Calculated properties

Task: estimate the DFT (r2SCAN) result for AuPd (C2/m).
Answer: volume 16.2 Å³/atom

Q: What does DFT (r2SCAN) give for SnInAg (Pmc2_1)?
A: The volume is 23.3 Å³/atom.

Task: estimate the DFT (r2SCAN) result for MgRh2Zn (P4/mmm).
Answer: volume 13.9 Å³/atom

Task: estimate the rev-vdW-DF2 result for GaS (Cmcm).
Answer: volume 21.8 Å³/atom
Experiment gives GaS (P63/mmc) a volume of 21.57 Å³/atom (diffraction).